NbVO4 [Pmn21], +2.25% uniaxial strain parallel to [010] by PBE -> computed Eg 0.00 eV
Li2MnN2 [P-3m1] by HSE06 -> computed Eg 1.98 eV
RbAuC2N2 [R-3], (0001) in-plane biaxial strain of +0.8% by revPBE -> computed Eg 3.75 eV
GaAl2N3 [P-3m1] by PBE0@PBE -> computed Eg 4.92 eV [experiment: GaAl2N3 (alloy, P63mc): band gap = 4.87 eV (film, optical transmittance and reflectance)]
rock salt barium sulphide, under 1.5 GPa pressure by GW (G₀W₀@PBE) -> computed Eg 3.34 eV [experiment: BaS (NaCl type, Fm-3m) at ambient pressure: band gap = 3.81 eV (single crystal, 2 K, indirect, X conduction band to Γ valence band)]
ordered Mg0.25Zn0.75Se [P-43m] by an optimally tuned hybrid with spin-orbit coupling -> computed Eg 3.18 eV
Y2PtC [R-3m] by r2SCAN -> computed Eg 0.00 eV
Be2UO5 [R-3m] by HSE06 -> computed Eg 3.29 eV
lead difluoride [Fm-3m], under 20 GPa pressure by GW (G₀W₀@PBEsol) -> computed Eg 6.23 eV [experiment: PbF2 (cubic, Fm-3m) at ambient pressure: band gap = 5.0 eV]
LiDyO2 [Pnma] by r2SCAN (remark: 4f levels left out) -> computed Eg 5.32 eV
Hf2Au [I4/mmm] by LDA -> computed Eg 0.00 eV
Ge2CO2 [I-4m2] by HSE06@PBE -> computed Eg 2.74 eV
AsCu3 [Pm-3m] by PBE -> computed Eg 0.00 eV
Ti2TaGe2 [P4/mbm] by r2SCAN -> computed Eg 0.00 eV
Li4CdAs2 [R3m] by r2SCAN+rVV10 -> computed Eg 0.93 eV
cuprous chloride [F-43m], at the lattice parameters of CuBr by PBEsol -> computed Eg 0.27 eV [experiment: unstrained CuCl (F-43m): band gap = 3.4 eV (0 K)]
GaBP2 [P3m1], -2% uniaxial strain parallel to [0001] by revPBE -> computed Eg 0.51 eV
Sc3Te4Cl [C2/m] by HSE06 -> computed Eg 0.74 eV
K4ZnBeO4 [I222] by HSE06 -> computed Eg 4.32 eV
ordered Ge0.25Si0.75 [P-4m2] by SCAN -> computed Eg 0.58 eV
Nb [Im-3m], at 12 GPa by r2SCAN -> computed Eg 0.00 eV [experiment: Nb (Im-3m) at ambient pressure: band gap = 0 eV (a metal, no gap)]
lead diiodide [P63/mmc] by HSE06+D3 -> computed Eg 2.41 eV [experiment: PbI2 (2H, P-3m1): band gap = 2.55 eV (single crystal, 4.5 K, extrapolated from n = 2, 3 exciton lines, E perpendicular to c, exciton series limit)]
zinc-blende GaP [F-43m] by PBE+D3(BJ) -> computed Eg 1.60 eV [experiment: band gap = 2.24 eV (300 K)]
MgAl3Ge [P4/nmm] by r2SCAN -> computed Eg 0.00 eV
NaInSe2 [R-3m], (0001) in-plane biaxial strain of -1.2% by PBE -> computed Eg 1.04 eV
ThCr2Si2 [I4/mmm] by PBE -> computed Eg 0.00 eV
RbBa4Sb3O [I4/mcm], at the lattice parameters of KBa4Sb3O by PBEsol -> computed Eg 0.82 eV
TlP2ON3 [Ima2] by HSE06 -> computed Eg 3.96 eV
Na2Mg2OS2 [I4/mmm] by r2SCAN+rVV10 -> computed Eg 4.03 eV
CaCO3 [P3221] by HSE06 -> computed Eg 7.36 eV
HgSiNP [P3m1], under uniaxial strain of +1.5% in the [11-20] direction, other dimensions fixed by PBEsol (remark: doubtful: the gap is so narrow that the bands may be crossed or inverted) -> computed Eg 0.03 eV
Sr2MgP2 [Ibam] by HSE06 -> computed Eg 1.98 eV